According to r2SCAN+rVV10, monoclinic UCe2K2S6 [#12] has a cell volume per atom of 29.8 A^3/atom.
At the r2SCAN+U level, orthorhombic NpMnO4 [#65] shows a cell volume per atom of 12.8 A^3/atom.
According to r²SCAN, Sc2Si4O11 [C2/c] has a cell volume per atom of 11.4 A^3/atom.
At the r²SCAN level, Ta2AlC MAX phase [P63/mmc] shows a cell volume per atom of 14.3 A^3/atom.
At the r²SCAN level, rhombohedral Bi3O7As [#160] shows a cell volume per atom of 15.5 A^3/atom.
According to PET-OMAD-S (machine-learned potential), Si5Ge6C [Pm] (at 1.5 GPa) has a cell volume per atom of 19.1 A^3/atom.
According to r2SCAN+U+rVV10, trigonal CrSrKCl6 [#163] has a cell volume per atom of 28.6 A^3/atom.
According to r2SCAN+rVV10, hexagonal Sn4Zr5 [#193] has a cell volume per atom of 22.1 A^3/atom.
At the r²SCAN level, orthorhombic In4Au4La3 [#71] shows a cell volume per atom of 24.7 A^3/atom.
According to r²SCAN, tetragonal PtIrHfMg [#119] has a cell volume per atom of 16.4 A^3/atom.
At the LDA level, tetragonal Te (tellurium) [#76] shows a cell volume per atom of 30.6 A^3/atom. Measurements on Te (P3121) find a volume of 33.94 Å³/atom (diffraction).
At the GGA-PBEsol level, ScAgO [P4/nmm] shows a cell volume per atom of 15.3 A^3/atom.